{"formula": "La3Mn2N6", "sg": "I4/mmm, tetragonal", "xc": "r2SCAN meta-GGA", "shear modulus μ [GPa]": 78, "elastic modulus (E) [GPa]": 201}
{"formula": "Ni2Zn2Al", "sg": "Imma, orthorhombic", "xc": "r2SCAN meta-GGA", "cell volume per atom [Å³/atom]": 13}
{"formula": "KCu4AsS4", "sg": "P2_1, monoclinic", "case": "Ba(K) center, in the growth that favours it most", "xc": "r2SCAN with HSE06 band edges", "remark": "further charges may be stable", "formation energy at the VBM for charge state +1 [eV]": -0.42, "formation energy at the VBM for charge state 0 [eV]": 1.32, "formation energy at the VBM for charge state -1 [eV]": 2.96}
{"formula": "Sn3PtS6Se2", "sg": "P3m1, trigonal", "case": "+1.2% uniaxial strain along [11-20]", "xc": "PET-OMat-S+D3(BJ) (machine-learned potential)", "cell volume per atom [Å³/atom]": 22}
{"formula": "Mg14CoVO16", "sg": "P4/mmm, tetragonal", "xc": "HSE06 hybrid DFT", "computed band gap Eg [eV]": 2.5}
{"formula": "Rb2Li2RhO4", "sg": "C2/m, monoclinic", "xc": "r2SCAN meta-GGA", "ΔE_hull [meV/atom]": 5, "energy of cohesion [eV atom⁻¹]": 3.87, "density [g cm⁻³]": 5.07}
{"formula": "aluminum nitride (AlN)", "case": "C(N)–V(Al) pair", "xc": "HSE06 hybrid DFT", "remark": "C_N–v_Al(+3) can rearrange into a lower defect; C_N–v_Al(+3) may not be converged; C_N–v_Al can rearrange into a lower defect; v_Al can rearrange into a lower defect", "complex binding energy ((C(N)–V(Al))[+3] from C(N)[+1] + V(Al)[+1] + h⁺, > 0 is attractive) [eV]": 6.66}
{"formula": "NiRh3Ga2", "sg": "P-3m1", "xc": "r2SCAN meta-GGA", "relative change in magnetic moment per unit volumetric strain, (dM/M)/(dV/V)": 0.53, "bulk modulus of elasticity [GPa]": 217}
{"formula": "Ca2RhCuGa", "sg": "Imm2, orthorhombic", "case": "at 1 GPa", "xc": "PET-OMat-S (machine-learned potential)", "cell volume per atom [Å³/atom]": 21}
{"formula": "Ga7Sn", "sg": "Fm-3m, cubic", "xc": "r2SCAN meta-GGA", "Sn 5p orbital occupancy per atom": 2.2, "normalized first moment of the occupied Sn 5p projected density of states about EF [eV]": -4.19}
{"formula": "Ti3C2N", "sg": "Immm, orthorhombic", "case": "(101) facet, TiC-terminated, with TiN beneath", "xc": "r2SCAN meta-GGA", "WF [eV]": 3.7}
{"formula": "LaSbAs2", "sg": "Cm", "xc": "r2SCAN+rVV10", "magnitude of the Sb quadrupole coupling constant [MHz]": 263, "frequency of the uppermost Sb NQR line [MHz]": 75.6}
{"formula": "InCu3S2", "sg": "C2/m, monoclinic", "xc": "BEEF-vdW", "cell volume per atom [Å³/atom]": 19}
{"formula": "YNiSi3", "sg": "Cmmm", "xc": "r2SCAN meta-GGA", "superconducting gap parameter Δ [meV]": 0.19, "relative spread of the superconducting gap [%]": 140, "London magnetic penetration depth [nm]": 57, "superconducting coherence length [nm]": 510, "electronic heat capacity coefficient renormalised by electron-phonon coupling [mJ/(K² mol of formula units)]": 4.1, "N(EF) for both spins [per eV per atom]": 0.23}
{"formula": "Pb2TiO4", "sg": "Pnma, orthorhombic", "case": "holes", "xc": "r2SCAN+SOC", "maximum power factor per unit relaxation time (PF/τ) at 300 K [×10¹⁰ W/(m K² s)]": 10, "maximum power factor per unit relaxation time (PF/τ) at 600 K [×10¹⁰ W/(m K² s)]": 21, "maximum power factor per unit relaxation time (PF/τ) at 900 K [×10¹⁰ W/(m K² s)]": 31}
{"formula": "La4CoZn3", "sg": "P4/mmm, tetragonal", "xc": "r2SCAN meta-GGA", "Zn 3d orbital occupancy per atom": 9.9, "normalized first moment of the occupied Zn 3d projected density of states about EF [eV]": -7.18}
{"formula": "Co3Si", "sg": "I4/mcm, tetragonal", "case": "(100) facet", "xc": "r2SCAN meta-GGA", "γ_surf [J/m^2]": 2.2}
{"formula": "copper metasilicate (CuSiO3)", "sg": "P2_1/c, monoclinic", "case": "double counting: following, bands: r2scan, kelvin: 600", "xc": "r2SCAN+DMFT at 600 K with no U on the anions", "minimum of the magnetic-ion character at the VBM and at the CBM (DMFT, 0 if gapless or if the gap is set by a wide band) [%]": 35}
{"formula": "ordered Sc0.625Ga0.375N", "sg": "Pmmm, orthorhombic", "case": "on the lattice of Sc5In3N8", "xc": "evGW@r2SCAN", "computed band gap Eg [eV]": 1.9}
{"formula": "Zr5Ge2Bi2", "sg": "Cmce", "xc": "r2SCAN meta-GGA", "enthalpy of formation [eV atom⁻¹]": -0.7}
{"formula": "RbAg2FeF8", "sg": "P-1", "xc": "r2SCAN+U", "AFM ordering temperature (TN) [K]": 177, "mean-field ordering temperature [K]": 384, "paramagnetic Curie–Weiss temperature [K]": -184, "total magnon bandwidth W_mag [meV]": 131, "spin-wave velocity along the fastest direction [km s⁻¹]": 6.1, "spin-wave velocity along the slowest direction [km s⁻¹]": 1.3}
{"formula": "C38-type manganese aluminum germanide", "xc": "HSE06 hybrid DFT", "electronic DOS in a window of about ±0.2 eV centered on the Fermi energy [states/eV per atom]": 0.330, "electron spin polarization in an energy window around EF [%]": -32.92, "largest local spin magnetic moment μ_spin [Bohr magnetons]": 3.368, "measured": "ordered moment 1.4 μB (powder, for Mn, neutron diffraction)"}
{"formula": "Hf2AuGa2", "sg": "P4/mbm", "xc": "r2SCAN meta-GGA", "ħω_p [eV]": 2.72, "root-mean-square Fermi velocity [×10⁵ m/s]": 4.61, "ρ·λ [×10⁻¹⁶ Ω m²]": 31.3, "smallest principal plasma frequency [eV]": 1.94, "largest intraband plasma frequency [eV]": 3.83, "resistivity–mean free path product along the best axis [×10⁻¹⁶ Ω m²]": 15.8}
{"formula": "MgIn2Ga", "sg": "P4/mmm, tetragonal", "xc": "r2SCAN meta-GGA", "C_abs/V of a small sphere in water (400–700 nm) [μm²/μm³]": 4.2, "C_abs/V of a small sphere in water (700–1350 nm) [μm²/μm³]": 0.90}